According to DFT-r2SCAN, VNaIO6 (space group #149) has a mean Bader charge (Na) of 0.91 e, a mean Bader charge (V) of 2.21 e, a mean Bader charge (I) of 3.55 e and a mean Bader charge (O) of -1.11 e.

According to DFT-r2SCAN, Zn3PdLa (space group #194) has an electrons per atom (filled shells, Zn 3d) of 10 and a band centre from the Fermi level (filled shells, Zn 3d) of -7.38 eV.

At the SevenNet-l3i5 (machine-learned potential) level, HfZrCo2Ni2Zn2 (space group P-4m2) shows a lowest optical phonon at the zone centre (negative if imaginary) of -47.31 cm⁻¹.

According to r2SCAN+U, Ce2Ba3O6 (space group #12) has a mean Bader basin volume (Ba) of 26.5 Å³, a mean Bader basin volume (Ce) of 19.8 Å³ and a mean Bader basin volume (O) of 17.4 Å³.

At the DFT-r2SCAN level, Al2Ga2IrCa (space group #51) shows a permittivity at 633 nm (ε1) of 17 and a permittivity at 633 nm (ε2) of 28.

According to PET-OMat-S (machine-learned potential), B2 VRu (space group Pm-3m) has a volume of 13.6 Å³/atom. In experiments on VRu (Pm-3m), the volume is 13.37 Å³/atom (diffraction).

At the DFT-PBEsol level, HgMgO2 (space group #194) shows a bulk modulus of 105 GPa.

According to r2SCAN+U, TaGaMnO6 (space group #102) (600 K) has a median free path (heat carriers) of 24 nm, a median speed (heat carriers) of 3.4 km/s and a median lifetime (heat carriers) of 6.2 ps.

According to DFT-HSE06, KH2SeI (space group Pmma) has a calculated band gap of 4.65 eV.

According to r2SCAN+rVV10, LiScGeS3 (space group P21/m) has a hole mass (at 2° from c) of 1.0 m_e, a hole mass (along b) of 1.1 m_e and a hole mass (at 2° from the normal to the bc plane) of 10 m_e.

According to DFT-r2SCAN, Mo2RuSi (space group Immm) has a field gradient Vzz (Mo) of 4.91 ×10²¹ V/m², a field gradient's asymmetry (Mo) of 0.13, a quadrupole coupling size (Mo) of 2.61 MHz, a highest NQR line (Mo) of 0.781 MHz, a field gradient Vzz (Ru) of 8.23 ×10²¹ V/m² and a field gradient's asymmetry (Ru) of 0.15.

According to r2SCAN with HSE06 band edges, the In_{Sn} defect in SnHfSi2O7 (space group #5) has a transition level above valence band (+1/-1) of 2.30 eV and a transition level below conduction band (+1/-1) of 1.86 eV.

At the r2SCAN + SOC level, conduction electrons in Sr2Sb2O2Te3 (space group #12) (remark: The undoped crystal's own electrons and holes change the coefficient by 10 μV/K or more up to 10¹⁹ per cm³ at 600 K and up to 10²⁰ at 900 K, and the second set's often at heavier doping and lower temperature too. Those values hang on the gap, and on giving electrons and holes the same relaxation time. r2SCAN usually makes a gap too narrow. HSE06 gives these bands a gap of 0.53 eV) shows a Seebeck coefficient at 600 K (doping 1e+19 per cm³) of -386 μV/K, a Seebeck coefficient at 600 K (doping 1e+20 per cm³) of -230 μV/K and a Seebeck coefficient at 600 K (doping 1e+21 per cm³) of -92 μV/K.

At the rVV10 level, As2SO (space group #2) shows a bulk modulus of 23 GPa.

According to SevenNet-l3i5 (machine-learned potential), PtPd (space group Pmmn) has a formation energy of -0.04 eV/atom.

According to MACE-MPA-0 (machine-learned potential), AlCo2Pt (space group #119) has a lowest optical phonon at the zone centre (negative if imaginary) of 117.7 cm⁻¹.

At the r2SCAN with HSE06 band edges level, the V_{Si} defect in 6H-SiC (2b site (1/3, 2/3, 0.17), under the growth conditions most favorable for the defect) shows a formation energy with Fermi level at valence band top (charge -4) of 17.55 eV.

According to DFT-r2SCAN, Ca2(C2O4)Cl2·2H2O (space group #12) (300 K) has a lattice thermal conductivity (a) of 4.8 W/(m K), a lattice thermal conductivity (b) of 2.9 W/(m K) and a lattice thermal conductivity (c) of 3.2 W/(m K).

At the r2SCAN+rVV10 with HSE06 band edges level, the V_{Se} defect in AgK2As3Se6 (space group #14) (Wyck. 4e, frac. coords [0.09, 0.22, 0.06]) (remark: further charges may be stable) shows a unpaired electrons (charge +1) of 1 and a unpaired electrons (charge 0) of 0.00.

According to DFT-PBEsol, ZrNiAl-type SnPdLa(10-10) (film thickness 6.6 Å) has a work function of 2.78 eV.

At the DFT-HSE06 level, Sb4S3 (space group #166) shows a calculated band gap of 0.00 eV.

According to r2SCAN+rVV10, zircon-type NbBO4 (100) on a tetragonal GeO2 (110) substrate has a work of separation of 0.61 J/m², a shortest distance across of 1.94 Å and an interface dipole of -1.19 eV.

At the r2SCAN and r2SCAN+rVV10 level, VCuAg2Te4 (space group #111) shows a largest Pockels coefficient of 0.41 pm/V, a largest n3r of 11.3 pm/V and a largest n3r over the permittivity along the field of 1.16 pm/V.

At the DFT-r2SCAN level, CuIr2La2 (space group #15) shows a formation energy of -0.60 eV/atom.

At the r2SCAN+rVV10 level, SnMnCu2TeSe3 (space group #8) shows a mean Bader charge (Cu) of 0.37 e, a mean Bader charge (Mn) of 1.06 e, a mean Bader charge (Sn) of 1.09 e, a mean Bader charge (Te) of -0.51 e and a mean Bader charge (Se) of -0.79 e.

At the DFT-HSE06 level, I-42d CuAlTe2(110) on I-42d CdSnAs2(110) (remark: not checked against measurements) shows a valence offset (film less substrate) of -0.06 eV and a conduction offset (film less substrate) of 1.87 eV.

According to r2SCAN+rVV10, hexagonal C (0001) on a zircon-type ZrSiO4 (100) substrate has a shortest distance across of 2.84 Å and an interface dipole of -0.23 eV.

At the r2SCAN+U level, CrBiNa2F8 (space group #65) shows an electron density of states mass of 3.6 m_e, an effective density of conduction states at 300 K of 1.7e+20 per cm³, a distance to the next conduction band of its spin of 1.09 eV, a distance to the conduction bottom of the other spin of 0.50 eV, a hole mass of 45 m_e and a hole density of states mass of 16 m_e.

According to DFT-r2SCAN, trigonal Rb2GeF6 has a strongest Raman line of 604 cm-1, a strongest Raman line percent of area of 62, a strongest Raman line efficiency of 33 ×10⁻⁹ per cm per sr, a total Raman efficiency of 53 ×10⁻⁹ per cm per sr and a mean electronic permittivity of 2.07.

According to r2SCAN+rVV10 with HSE06 band edges, the rhombohedral GeTe (11-20)/chalcopyrite CuBS2 (101) heterointerface has a valence offset (film less substrate) of 0.86 eV and a conduction offset (film less substrate) of -1.17 eV.

According to r2SCAN+rVV10, SnCeCsS4 (space group #11) has an energy above hull of 20 meV/atom, a cohesive energy of 4.45 eV/atom, a density of 4.10 g/cm³ and a formation energy with spin-orbit coupling of -1.460 eV/atom.

According to DFT (LDA), Cu3Mo4 (space group #69) has a calculated band gap of 0.00 eV.